DFT results

Task: estimate the rev-vdW-DF2 result for Sc₂GeSb₂Se₇ (#164) (-1.5% (0001) biaxial strain).
Answer: out-of-plane strain normal to (0001) 1.143 %

Q: What does vdW-DF3-opt2 give for PtS₆Cl₂ (#14)?
A: The theoretical density is 3.23 g/cc and the energy above the lowest-energy combination of other phases is 85 meV/atom.

Task: estimate the r2SCAN+rVV10 result for Zn₂NH₂F₃ (#5).
Answer: lowest zone-centre optical mode frequency 72 1/cm, maximum phonon frequency ω_max at Γ (with NAC) 3520 1/cm and average polar-mode frequency ⟨ω⟩ 104 1/cm

Task: estimate the MACE-MPA-0 (machine-learned potential) result for Al₃Pt₂ (#164) (pressurized to 10 GPa).
Answer: volume 15.3 Å³/atom

Q: What does r2SCAN meta-GGA give for Ni₃Se₂ (#230)?
A: The formation energy per atom is -0.09 eV per atom.
Experiment gives Ni3Se2 (R32) a formation enthalpy of -179.5 kJ/mol (298.15 K, direct reaction calorimetry).

Q: What does HSE06 hybrid DFT give for delta-AlLiO₂?
A: The calculated Eg (direct) is 8.37 eV, the theoretical density is 3.54 g/cc and the energy above the lowest-energy combination of other phases is 34 meV/atom.
Measurements on AlLiO2 (I41/amd) find a density of 3.51 g/cm³ (δ).

Q: What does r2SCAN+rVV10 give for suredaite (SnPbS₃)?
A: The calculated band gap is 1.29 eV.
Experiment gives SnPbS3 (Pnma) a band gap of 1.05 eV (orthorhombic).

Q: What does PBEsol, with HSE06's band energies give for rocksalt BaTe (carriers: electrons)?
A: The best-axis electron mobility from a full-matrix-element calculation is 58 cm2/V·s, the weighted electron mobility μ(m*_DOS/me)^(3/2) is 52 cm2/V·s, the electron transport lifetime τtr is 13 fs, the thermopower magnitude at an electron density of 10¹⁸ cm⁻³ from the same model is 460 uV/K, the acoustic phonon contribution to electron resistivity (to the nearest 5%) is 0.0 % and the electron density-of-states effective mass (HSE06) is 0.93 m_e.

Q: What does r2SCAN meta-GGA give for PdZr₄Sb (#97)?
A: The formation energy per atom is -0.56 eV per atom.

Q: What does a fit to the RPA's screening (on r2SCAN's bands) give for ZnCdBa₄P₄ (#8)?
A: The inverse screening length μ is 1.19 Å⁻¹.

Q: What does HSEsol give for BaTe₃ (#113)?
A: The calculated band gap is 1.44 eV.

Q: What does GGA-PBEsol give for Nb (pressurized to 6 GPa)?
A: The DOS within ~0.2 eV of EF is 1.447 states/eV per atom, the average Fermi velocity is 5.852 10⁵ m/s, the Drude ħω_p (rms average over x, y and z) is 9.670 eV and the (ρλ)_avg over directions is 3.751 10⁻¹⁶ Ω m².
In experiments on Nb (Im-3m) at ambient pressure, the plasma energy is 7.91 eV (from infrared Drude fit, optical) and the product of resistivity and mean free path is 3.7 10⁻¹⁶ Ω m² (the empirical constant of Goodman and Kuhn).

Q: What does r2SCAN meta-GGA give for CsIClF (#99)?
A: The volume is 34.8 Å³/atom.

Q: What does GGA-PBEsol give for InB₃N₄ (#215) (remark: doubtful)?
A: The mh* (harmonic average over directions) is 1.014 m_e.

Task: estimate the r2SCAN meta-GGA result for AcGaO (P21/m).
Answer: theoretical density 7.32 g/cc, energy above the lowest-energy combination of other phases 45 meV/atom, atomization energy per atom 5.31 eV per atom and DOS at EF 0.23 per eV per atom

Q: What does PET-OMAD, quasi-harmonic to first order (on a structure that the potential relaxed and DFT didn't) give for ZrGeSb (#129)?
A: The orientationally averaged coefficient of linear thermal expansion α at 300 K from a machine-learned interatomic potential is 11.0 10⁻⁶/K, the average linear CTE (300–1000 K, MLIP) is 11.4 10⁻⁶/K, the mean Grüneisen constant at 300 K using a machine-learned force field is 1.70, the axial thermal expansivity along a at T = 300 K using a machine-learned force field is 13.1 10⁻⁶/K, the MLIP-predicted axial thermal expansion coefficient αb at 300 K is 13.1 10⁻⁶/K and the αc (300 K, MLIP) is 6.7 10⁻⁶/K.